Simulation summary

triclinic Cd(CH4N2S)2(SCN)2·2H2O [P-1], F at the O position, in equilibrium with the phases into which the crystal would decompose by r2SCAN+rVV10 with HSE06 band edges -> ΔEf(q = +1) with the Fermi energy at the VBM -0.30 eV, ΔEf(q = -1) with the Fermi energy at the VBM 4.38 eV
Cd8Te7Se [F-43m] by HSE06 + spin-orbit coupling -> intrinsic S at T = 600 K (DOS scattering model) -933 μV/K, intrinsic S at T = 900 K (DOS scattering model) -622 μV/K
orthorhombic IrRu5W2 [Amm2] by HSE06 (remark: without LO-TO splitting) -> top zone-centre optical mode 266 1/cm
tetragonal AsN2Na [I-42d] by HSE06 -> theoretical energy band gap 4.4 eV
HfZrO4 [Pc], La on Hf's site next to Ta on Hf's site, an ordered alloy by HSE06 (remark: some electrons of La_Hf–Ta_Hf(-3) may be the host's own) -> pairing energy (positive if bound) for La_Hf⁻ + Ta_Hf²⁻ -> (La_Hf–Ta_Hf)³⁻ 0.05 eV
Sr3Ag2Zn9 [Immm], neutral Sr vacancy, site 2a at 0 0 0, Sr-rich by r²SCAN -> defect formation energy (no ionic relaxation) 2.51 eV, net moment change 0.0 μ_B
monoclinic AgO6TeZr [C2/c] by r²SCAN -> abs(m_spin) on Ag (SOC) 0.46 μ_B
hexagonal AuGeSc [P63mc] by r²SCAN -> vibrational free energy F_vib at T = 50 K 27 meV atom⁻¹, vibrational free energy F_vib at T = 100 K 22 meV atom⁻¹, vibrational free energy F_vib at T = 200 K 0.0 meV atom⁻¹, vibrational free energy F_vib at T = 298 K -33 meV atom⁻¹, vibrational free energy F_vib at T = 600 K -178 meV atom⁻¹, vibrational free energy F_vib at T = 1000 K -431 meV atom⁻¹
SrCaP2 [P-62m], Se on P's site, site 4h at 1/3 2/3 0.31 by HSE06 -> (+/0) level relative to the valence band maximum 0.23 eV, (+/0) level's depth below the conduction band minimum 0.91 eV, (0/-) level relative to the valence band maximum 0.49 eV, (0/-) level's depth below the conduction band minimum 0.65 eV
normal spinel Mg2O4Sn [Fd-3m], at 600 K by r²SCAN -> median mean free path of heat-carrying phonons 56 nm, v_median of heat-carrying phonons 4.0 km/s, median lifetime of the phonons responsible for heat conduction 10 ps
orthorhombic BrOTl [Pmmn] by GW (G₀W₀@PBEsol) -> theoretical direct gap Eg,dir 1.606 eV
cubic O8SnZn6 [Fm-3m] by PBEsol (remark: without LO-TO splitting) -> top zone-centre optical mode 578 1/cm
tetragonal La2Mn2O3Te2 [I4/mmm], -2.4% biaxial strain in the (100) plane by MACE-MPA-0 (machine-learned potential) -> lowest zone-center optical phonon frequency (negative if imaginary) 75.13 1/cm
Rb2UOs3O12 [C2], 189Os Mössbauer spectrum by r²SCAN -> average isomer shift relative to a ¹⁸⁹Ir source -0.36 mm/s
Cu3Au(111) bonded to Ni2Si(100) by r2SCAN+rVV10 -> interfacial work of separation 3.00 J m⁻², work of adhesion (capped at twice the metal surface energy) 3.00 J m⁻², interfacial spacing d 1.56 angstrom
hexagonal HgS2Sn [P63mc] by TASK -> conduction-band effective mass 0.29 m_0
beta-HgS by B3LYP -> average volume per atom 28 Å³ per atom [experiment: volume 25.05 Å³/atom (diffraction)]
MoTeS4 [P2/m], +3% biaxial strain in the (100) plane, other dimensions held by r2SCAN+rVV10 -> lowest zone-center optical phonon frequency (negative if imaginary) 76.49 1/cm
orthorhombic CN4Si2 [Aea2], hole carriers by r2SCAN + spin-orbit coupling -> Seebeck coefficient at 600 K and a carrier concentration of 1e+18 cm⁻³ 816 μV/K, Seebeck coefficient at 600 K and a carrier concentration of 1e+19 cm⁻³ 618 μV/K, Seebeck coefficient at 600 K and a carrier concentration of 1e+20 cm⁻³ 420 μV/K, Seebeck coefficient at 600 K and a carrier concentration of 1e+21 cm⁻³ 229 μV/K
WMo [Fd-3m] by PBEsol + spin-orbit coupling -> phonon energy ħω below which 50% of the resistivity ρ(77 K) arises 20 meV
tetragonal F6NiRb2Rh [I4/mmm] by r2SCAN+U -> average volume per atom 14 Å³ per atom
orthorhombic Cu2GeS2Se2Zn [Pmn21] by r²SCAN -> nonpolar reference energy per atom above the polar state 225 meV atom⁻¹
tetragonal Bi4Pd4Zr3 [I-42m] by r²SCAN (remark: signs depend on the cell's orientation) -> second-order NLO tensor element d14 -441 pm/V
tetragonal AlCo4GaTi2 [I-4m2] by r²SCAN (remark: doubtful) -> total magnetic moment per atom 0.3 μB/atom
tetragonal AgAuTi [P4/nmm] by r²SCAN -> ε1 at 633 nm -9.6, ε2 at 633 nm 23
tetragonal Al3Pt4Ti [P4/mmm] by PBEsol -> density of states within about 0.2 eV of the Fermi energy 0.459 states/eV per atom
trigonal Br6Ga2Hf [P-31m] by r2SCAN+rVV10 -> nearest-neighbour Hf–Br distance 2.62 angstrom, nearest-neighbour Ga–Br distance 3.04 angstrom
(10-10) rhombohedral Mo3Nb4Ti surface [R-3m] by PBEsol -> work function Φ 3.9 eV
trigonal Be2HgS4Zn [P3m1] by PBEsol -> average volume per atom 18 Å³ per atom
rhombohedral C5Mo2WZr2 [R3m] by PET-OMAD-S (machine-learned potential) -> average volume per atom 11 Å³ per atom
monoclinic GaGeHf2 [P21/m] by r²SCAN -> electric field gradient (EFG) Vzz at gallium nuclei -4.88 ×10²¹ V/m², asymmetry parameter of the electric field gradient at Ga 0.22, absolute value of the nuclear quadrupole coupling constant of gallium 20.2 MHz, highest Ga NQR frequency 10.2 MHz, electric field gradient (EFG) Vzz at germanium nuclei -3.96 ×10²¹ V/m², asymmetry parameter of the electric field gradient at Ge 0.55
trigonal Mo2Se2Te4W [P3m1] by r2SCAN+rVV10 shifted to the HSE06 gap -> RI at 589 nm (polarization ⊥ c) 5.39, c-axis refractive index at 589 nm 3.85